Calculated properties

With r2SCAN meta-GGA, we obtain for Cu₅IrMg₆ in Cmmm a volume per atom of 15 Å3/atom.
Calculations on Nb8CuNi3In12 in R-3m with BEEF-vdW yield a volume per atom of 19 Å3/atom.
With r2SCAN+rVV10, we obtain for HfRaTe₃ in Cmcm a volume per atom of 34 Å3/atom.
Calculations on Ru₂MoZr₃Si₃ in Amm2 (under uniaxial strain of -1.5% in the [001] direction) with DFT (PBEsol) yield a volume per atom of 16 Å3/atom.
Calculations on RuSnFeO₆ in P4₂nm with r2SCAN+U yield a volume per atom of 11 Å3/atom.
With HSE12, we obtain for FeSbAs in Pmn2₁ a volume per atom of 17 Å3/atom.
With r2SCAN meta-GGA, we obtain for Sn₃IrSr₃ in C2/m a volume per atom of 30 Å3/atom.
With r2SCAN+rVV10, we obtain for C₂H₄N₆O in Pnn2 a volume per atom of 10 Å3/atom. In the lab, C2H4N6O (Pnn2) shows a volume of 9.98 Å³/atom (93 K, diffraction).
With MS1, we obtain for Ag₃V in Pm-3m a volume per atom of 17 Å3/atom.
Calculations on Sn₃MgSb₄ in Pm-3m with r2SCAN meta-GGA yield a volume per atom of 28 Å3/atom.
With HISS, we obtain for FeNb₃ in Fm-3m (remark: doubtful: a missing or small moment may come from starting with too little spin, or none) a volume per atom of 16 Å3/atom.
Calculations on cesium fluorosulfate (CsSO₃F) in P2₁/c with r2SCAN+rVV10 yield a volume per atom of 18 Å3/atom.
Calculations on TlAg₈ in I4/mmm with HSE06 hybrid DFT yield a volume per atom of 18 Å3/atom.
Calculations on InAu₄Sb₂ in P-1 with r2SCAN meta-GGA yield a volume per atom of 23 Å3/atom.
Calculations on Ba2ZnN2 in I4/mmm with r2SCAN meta-GGA yield a volume per atom of 23 Å3/atom. As measured, it has a volume of 22.51 Å³/atom (diffraction).
With r2SCAN+D3(BJ), we obtain for Pt₃SSe₂Te₃ in P3m1 a volume per atom of 22 Å3/atom.
Calculations on CrMnRh2 in Cmmm with r2SCAN meta-GGA yield a volume per atom of 14 Å3/atom.
With r2SCAN meta-GGA, we obtain for a random solid solution of CuAlₓGa₁₋ₓSe₂ (x = 0.875) in I-42d a volume per atom of 22 Å3/atom.
Calculations on Re₂W₂S₅Te₃ in P3m1 with rev-vdW-DF2 yield a volume per atom of 20 Å3/atom.
With r2SCAN meta-GGA, we obtain for Hf6NO in R-3 (at 3 GPa) a volume per atom of 17 Å3/atom.
Calculations on ZrMoN in P4/nmm with DFT (PBEsol) yield a volume per atom of 13 Å3/atom.
Calculations on ZrHfY₄N₆ in C2/m (-3.6% (001) biaxial strain) with r2SCAN+SOC yield a volume per atom of 13 Å3/atom.
Calculations on beryllium aluminum silicate (Be₃Al₂Si₆O₁₈) in P6/mcc with rev-vdW-DF2 yield a volume per atom of 12 Å3/atom. Measurements on it find a volume of 11.64 Å³/atom (diffraction).
With DFT (PBEsol), we obtain for chalcopyrite zinc silicon phosphide in I-42d (+0.8% (001) biaxial strain) a volume per atom of 19 Å3/atom.
With r2SCAN meta-GGA, we obtain for InRu₂Y₂ in P4/mbm a volume per atom of 21 Å3/atom.
With r2SCAN meta-GGA, we obtain for La3YMg in C2/m a volume per atom of 34 Å3/atom.
Calculations on CsCl-type AlPd with DFT-LDA yield a volume per atom of 14 Å3/atom.
Calculations on BaSrPH in P21/c with r2SCAN+rVV10 yield a volume per atom of 26 Å3/atom.
With r2SCAN meta-GGA, we obtain for NbMo14Al in Cmmm a volume per atom of 16 Å3/atom.
Calculations on InPd₅Hf₄ in P4/mmm with r2SCAN meta-GGA yield a volume per atom of 18 Å3/atom.
With rev-vdW-DF2, we obtain for Nb2MoWSe8 in Pm (-1% biaxial strain in the (001) plane) a volume per atom of 21 Å3/atom.
With r2SCAN meta-GGA, we obtain for InY₂RbS₄ in P-6m2 a volume per atom of 27 Å3/atom.